compound	symmetry	system	experiment	functional	result
Co4 Ge3 Ti1	I4/mmm	-	-	AM05	magnetic moment 0.30 μ_B/atom
Ce3 Li1 Na4 O8	R-3m	-	-	r2SCAN+U	N_5d(EF) of Ce in states/(eV·Ce atom) 0.011; N_4f(EF) of Ce in states/(eV·Ce atom) 2.68; N_2p(EF) of O in states/(eV·O atom) 0.007
Ag2 Ba1 S2	P-3m1	-	-	r²SCAN	electron Fröhlich coupling constant 0.927; stabilisation energy of the electron polaron 26 meV; electron effective mass including polaronic renormalisation 0.25 m₀; hole–LO-phonon Fröhlich coupling αh 1.70; polaronic binding energy of a hole 48 meV; polaron mass for holes 1.1 m₀
C7H7IO2	P2_1	-	-	r2SCAN+rVV10	E(VB) − E(VB−1) 0.00 eV
Cu3 O5 Sr2	Cmmm	C-on-O substitution (C_{O}) (site 1 of 3), 20% C doping	-	PBEsol+DMFT	max. long-lived d moment (PM state) 0.252 Bohr magnetons; maximum instantaneous local moment of a d shell 0.855 Bohr magnetons
tantalum digermanide	P6_222	-	-	r²SCAN	bare intraband plasma frequency ħω_p 3.83 eV; lowest plasmon energy 19.87 eV; solar absorptance at zero transmittance 45 %; luminous transmittance of a 10 nm thick film 12 %; width of the hyperbolic region 0.00 eV; average interband ε₂ between 800 and 2500 nm 28
Be1 S5 Se3 Zn7	P3m1	-	-	PET-OMat-S+D3(BJ) (machine-learned potential)	formation energy per atom -0.80 eV/atom
Al15 P11 Si3	Pmm2	-	-	r²SCAN	bulk modulus B0 85 GPa
Ga2 Ni1 Pt1	C2/m	-	-	r²SCAN	electron occupation of the 4p subshell per gallium atom 2.2; barycentre of the filled part of the Ga 4p band referenced to the Fermi energy -4.43 eV
C1 Nb1 P1 V1	P-6m2	-	-	r²SCAN	optical reflectivity R at 450 nm 49 %; optical reflectivity R at 550 nm 49 %; optical reflectivity R at 633 nm 54 %; optical reflectivity R at 650 nm 55 %
Ag1 Mn1 Se2	P-3m1	-	-	r2SCAN + SOC	Ag orbital moment for magnetization along the c axis 0.006 Bohr magnetons; m_orb(Ag) for M ∥ a 0.006 Bohr magnetons
I3 O9 Yb1	P2_1/c	-	-	r²SCAN	electron occupation of the 5d subshell per ytterbium atom 1.2; occupied Yb 5d band center relative to the valence band maximum -3.38 eV; electron occupation of the 4f subshell per ytterbium atom 13; occupied Yb 4f band center relative to the valence band maximum -1.33 eV; electron occupation of the 5p subshell per iodine atom 2.2; occupied I 5p band center relative to the valence band maximum -4.98 eV
Bi2 Ca1 O4	C2/c	F-on-O substitution (F_{O}), 8f position, fractional coordinates 0.1, 0.06, 0.28, synthesis conditions most favouring the defect	-	r2SCAN with HSE06 band edges	energy of defect formation with the Fermi level at the gap centre -0.07 eV
Cl2 Hg1 I1 Tl1	P2_1/m	-	-	r2SCAN+rVV10	Tl quadrupolar asymmetry parameter ηQ 0.96; electric field gradient Vzz at I 66.0 ×10²¹ V/m²; I quadrupolar asymmetry parameter ηQ 0.07; I quadrupolar coupling constant CQ (absolute value) 1098 MHz; highest I NQR frequency 329 MHz
Be2 Pd1	R-3m	spin-orbit: if heavy	-	isotropic Eliashberg theory in r2SCAN	superconducting critical temperature Tc (isotropic Migdal–Eliashberg, r2SCAN, with any spin–orbit coupling correction) 0.5 K
SrTiO3 (110)/RbIO3 (11-20) stack	-	-	-	r2SCAN+rVV10 with HSE06 band edges	valence-band edge of SrTiO3 above that of RbIO3 -0.06 eV; conduction-band edge of SrTiO3 above that of RbIO3 -0.31 eV
Ca4N2S	Cmcm	electrons	-	r2SCAN + SOC	Seebeck coefficient at room temperature and a carrier concentration of 1e+18 cm⁻³ -398 uV/K; Seebeck coefficient at room temperature and a carrier concentration of 1e+19 cm⁻³ -210 uV/K; Seebeck coefficient at room temperature and a carrier concentration of 1e+20 cm⁻³ -72 uV/K; Seebeck coefficient at room temperature and a carrier concentration of 1e+21 cm⁻³ -38 uV/K
Ga6 V1 Y2	P-3m1	-	-	r²SCAN	volume scaling exponent of the magnetic moment 0.92; incompressibility K 86.2 GPa
Cr3S4-type tricobalt tetraselenide	-	-	-	r²SCAN	plasma frequency 0.72 eV; √⟨v_F²⟩ 2.03 ×10⁵ m/s; bulk resistivity × electron mean free path 215 ×10⁻¹⁶ Ω m²; minimum plasma frequency 0.54 eV; ħω_p (max) 0.90 eV; product of resistivity and electron mean free path along the most favourable axis 145 ×10⁻¹⁶ Ω m²
Ga2SeTeS	Cc	-	-	PET-OMat-S (machine-learned potential)	formation energy per atom -0.50 eV/atom
Br1 Cl3 Mo1	Immm	-	-	rVV10	formation energy per atom -1.03 eV/atom
Ca4 P1 S2	Cmcm	-	-	r2SCAN+rVV10	E_above_hull 85 meV atom⁻¹; atomisation energy per atom 4.47 eV/atom; ρ 2.42 g cm⁻³
Ga4 Nb5	P6_3/mcm	-	a = 7.962, c = 5.441 Å (diffraction)	r²SCAN	a-axis length 7.958 Å; unit-cell parameter c 5.437 Å
cadmium diphosphide	P2_1/c	-	CdP2 (tetragonal): density = 4.19 g/cm³	r²SCAN	E_above_hull 10 meV atom⁻¹; atomisation energy per atom 2.81 eV/atom; ρ 4.11 g cm⁻³